Simulation summary

1. C2InZr4 (R-3m, No. 166): r2SCAN electronic density of states at the Fermi level N(E_F) 0.31 per eV per atom
2. La6Ga2Ge (Immm): r2SCAN shortest Ga–Ga distance 2.56 Å, d_NN(La–Ga) 3.10 Å, d_NN(La–Ge) 3.20 Å
3. CaAu4In2 (I4/mmm): HSE06 formation energy -0.4 eV/atom
4. MgBeSe2 (I-42d): r2SCAN C11 96.8 GPa, C12 48.0 GPa, C13 50.4 GPa, C33 76.7 GPa, C44 42.3 GPa, C66 36.2 GPa
5. Zn2InPN4 (Pmn21): r2SCAN highest principal lattice thermal conductivity (LTC) at 300 K from an r2SCAN phonon BTE calculation 31.44 W/(m·K)
6. CsSrCO3F (P-6m2), -3% biaxial strain in the (11-20) plane, other dimensions held: HSE06+BSE lowest direct exciton binding energy 1.962 eV, n_BSE(589 nm) 1.714
7. SrIn2P2 (P63/mmc): Boltzmann equation in r2SCAN+rVV10 proportion of κ_L due to wave-like phonon tunnelling at 300 K (Boltzmann equation, r2SCAN) 1.05 %, max-to-min anisotropy ratio of the phonon thermal conductivity at 300 K from r²SCAN BTE calculations 1.53, lattice thermal conductivity along the least conductive direction at 300 K (BTE, r2SCAN) 5.77 W/(m·K), r2SCAN BTE mode-averaged phonon linewidth normalized by frequency at 300 K 1.25 %, average κ_lat (r2SCAN+vdW, 300 K) 7.8 W/(m·K)
8. C4Sr3Te (C2/m, No. 12): r2SCAN atomic volume 24 A^3/atom
9. Br9Rb3Sb2 (P-3m1, No. 164), structure from r2SCAN with the rVV10 vdW correction: QSGW calculated electronic band gap 3.7 eV [expt.: optical gap = 2.48 eV (at an unstated temperature)]
10. cubic strontium nickelate: PBEsol (remark: doubtful) maximum local spin moment 0.657 μB
11. OSnZr3 (Pm-3m, No. 221): rSCAN DOS within ~0.2 eV of E_F 1.362 states/eV per atom
12. orthorhombic rubidium perchlorate: r2SCAN absolute value of the nuclear quadrupole coupling constant of chlorine 0.421 MHz, highest NQR transition frequency for Cl 0.239 MHz